PBEsol predicts that a Cr-on-Fe substitution in skutterudite EuFe4P12 (on 1 of 8 sublattice sites) has a lattice constant a of 7.758 Å, a mean distance from the doped site to its 6 nearest neighbours of 2.335 Å and a change in volume per atom of 1.613 %.

r²SCAN+rVV10 gives ordered GeTe0.875Se0.125 (R3m) a polar well depth upper bound of 22.9 meV/atom and a non-polar reference's energy above the crystal of 22.9 meV/atom.

r2SCAN predicts that GdTl3 (Pm-3m) has a volume of 26.8 Å³/atom. Experimentally, it has a volume of 25.79 Å³/atom (diffraction).

r²SCAN+rVV10 gives Ca4Rh2CuZn (P-6m2) an elastic constant (C11) of 80.4 GPa, an elastic constant (C12) of 47.1 GPa, an elastic constant (C13) of 14.0 GPa, an elastic constant (C33) of 29.5 GPa and an elastic constant (C44) of 6.3 GPa.

r2SCAN predicts that BaPdCuIn (R3m) has an electrons per atom (filled shells, Ba 5p) of 6.0, a band centre from the Fermi level (filled shells, Ba 5p) of -14.09 eV, an electrons per atom (filled shells, Pd 4d) of 9.5, a band centre from the Fermi level (filled shells, Pd 4d) of -3.01 eV, an electrons per atom (filled shells, Cu 3d) of 9.8 and a band centre from the Fermi level (filled shells, Cu 3d) of -2.93 eV.

r2SCAN predicts that MgPtTeO6 (P42nm) has a rms displacement along one axis at 298 K (Mg) of 0.065 Å, a rms displacement along one axis at 298 K (Pt) of 0.046 Å, a rms displacement along one axis at 298 K (Te) of 0.048 Å and a rms displacement along one axis at 298 K (O) of 0.074 Å.

r2SCAN gives Ti2Ta3Mo4 (P-3m1) an interband ε2 (3 eV) of 20 and an interband ε2 (5 eV) of 19.

r2SCAN gives Co5PdS8 (F-43m) a density of 5.12 g/cm³.

r²SCAN+rVV10 shifted to the HSE06 gap gives Sr5PbTe6 (C2/m) an onset of direct absorption at 1 per μm of 3.25 eV, a theoretical onset above band gap of 0.52 eV, an onset of direct absorption at 10 per μm of 3.58 eV, a direct absorption at 589 nm of 0.00 per μm and an efficiency of an ideal solar cell 0.5 μm thick by direct absorption of 2.1 %.

r2SCAN gives Mg3Ni6Si2 (Im-3m) an absorption of a small sphere in water (400 to 700 nm) of 20 μm²/μm³ and an absorption of a small sphere in water (700 to 1350 nm) of 4.7 μm²/μm³.

r2SCAN predicts that Sc2Au2Sn (P4/mbm) has a resistivity times mean free path along worst axis of 43.2 ×10⁻¹⁶ Ω m².

r2SCAN gives NaGa2HfSiN5 (Pm) a volume of 11.6 Å³/atom.

HSE06 predicts that LaAuAs (I41md) has a theoretical band gap of 0.00 eV.

r2SCAN gives a (10-11) slab of Zr5AgSb3 (P6_3/mcm) (terminated by a half layer of Ag, with Zr beneath) a work function of 3.65 eV.

HSE06 gives a Ti-on-Hf substitution in amorphous hafnium-oxygen (33.3 at.% Hf and 66.7 at.% O) (remark: this method failed its lab check; a learned potential made the glass) a standard deviation over sites of the transition level above valence band (0/-1) of 0.18 eV and a standard deviation over sites of the transition level above valence band (-1/-2) of 0.17 eV.

OFR2 predicts that AlTe (Fm-3m) has a volume of 24.3 Å³/atom.

r²SCAN+rVV10 predicts that Mo5Si3(100) on TiN(100) has a work of separation of 2.42 J/m², a shortest distance across of 2.06 Å and a contact potential of 1.40 eV.

DD-r²SCANH gives ordered YTlS0.5Se1.5 (P3m1) a theoretical widest gap near the Fermi level of 2.123 eV and a theoretical gap between filled and empty levels of 2.123 eV.

r2SCAN predicts that Ti2RhGa (P4/mmm) has an electrons per atom (filled shells, Ga 4p) of 2.6 and a band centre from the Fermi level (filled shells, Ga 4p) of -3.09 eV.

r2SCAN predicts that Y2CoNi (Amm2) has a plasma frequency of 2.17 eV, a rms Fermi velocity of 2.48 ×10⁵ m/s, a resistivity times mean free path of 31.0 ×10⁻¹⁶ Ω m², a lowest plasma frequency of 0.63 eV, a highest plasma frequency of 2.70 eV and a resistivity times mean free path along best axis of 21.8 ×10⁻¹⁶ Ω m².

r2SCAN predicts that Sc2Ni2Rh4C (I4/mmm) has a field gradient Vzz (Sc) of -0.77 ×10²¹ V/m², a field gradient's asymmetry (Sc) of 0.00, a quadrupole coupling size (Sc) of 4.09 MHz, a highest NQR line (Sc) of 0.876 MHz, a field gradient Vzz (Ni) of 2.53 ×10²¹ V/m² and a field gradient's asymmetry (Ni) of 0.00.

r2SCAN gives V2NiPt6 (Fmmm) a resistivity times mean free path along worst axis of 15.6 ×10⁻¹⁶ Ω m² and a spin polarisation of current of -27 %.

r2SCAN gives GdLuHg2 (P4/mmm) an electrons per atom (filled shells, Gd 5d) of 2.5, a band centre from the Fermi level (filled shells, Gd 5d) of -1.77 eV, an electrons per atom (filled shells, Gd 4f) of 7.0, a band centre from the Fermi level (filled shells, Gd 4f) of -5.75 eV, an electrons per atom (filled shells, Lu 5d) of 2.5 and a band centre from the Fermi level (filled shells, Lu 5d) of -2.50 eV.

r²SCAN+rVV10 with HSE06 band edges gives Bi2MoO6(100) deposited on tetragonal BaTiO3(110) a valence offset (film less substrate) of -0.184 eV and a conduction offset (film less substrate) of -0.423 eV.

HISS predicts that a (0 0 1) slab of monoclinic Na3ScF6 (8.1 Å thick film) has a surface ionization energy of 10.05 eV.

PBEsol gives a neutral Ir-site vacancy (next to 8 Ir and 4 Rh) in Ir3Rh2 (I4/mmm) (Rh-rich environment, 25 atoms per supercell) a formation energy of 1.85 eV.

r2SCAN predicts that MgAuAl4 (C2/m) has a density of 5.416 g/cm³, a mean distance to the nearest neighbour of 2.829 Å, a lattice constant a of 5.030 Å, a lattice constant b of 8.656 Å, a lattice constant c of 4.943 Å and a β of the conventional cell of 110.3 °.

r²SCAN+rVV10 gives TlYIn2I6 (R3) a mean Bader charge (Tl) of 0.62 e, a mean Bader charge (Y) of 1.97 e, a mean Bader charge (In) of 0.66 e and a mean Bader charge (I) of -0.65 e.

r²SCAN+U gives Mg30CoNbO32 (P4/mmm) a field gradient Vzz (Co) of -0.92 ×10²¹ V/m², a field gradient's asymmetry (Co) of 0.00, a quadrupole coupling size (Co) of 9.31 MHz, a highest NQR line (Co) of 1.99 MHz, a field gradient Vzz (Nb) of -8.95 ×10²¹ V/m² and a field gradient's asymmetry (Nb) of 0.00.

r²SCAN + SOC predicts that hole carriers in chalcopyrite CuGaS2 has a highest power factor over relaxation time (with a coefficient of at least 100 microvolt per K, 300 K) of 14 ×10¹⁰ W/(m K² s).

r2SCAN gives Sr2NiSn6 (P-3m1) a states at the Fermi level per eV per atom of its element (Sr 4d) of 0.23, a states at the Fermi level per eV per atom of its element (Ni 3d) of 0.43, a states at the Fermi level per eV per atom of its element (Sn 5s) of 0.085 and a states at the Fermi level per eV per atom of its element (Sn 5p) of 0.37.

r²SCAN + SOC predicts that Ba2TiGe2O8 (P4bm) has a r2SCAN gap with the coupling of 4.51 eV.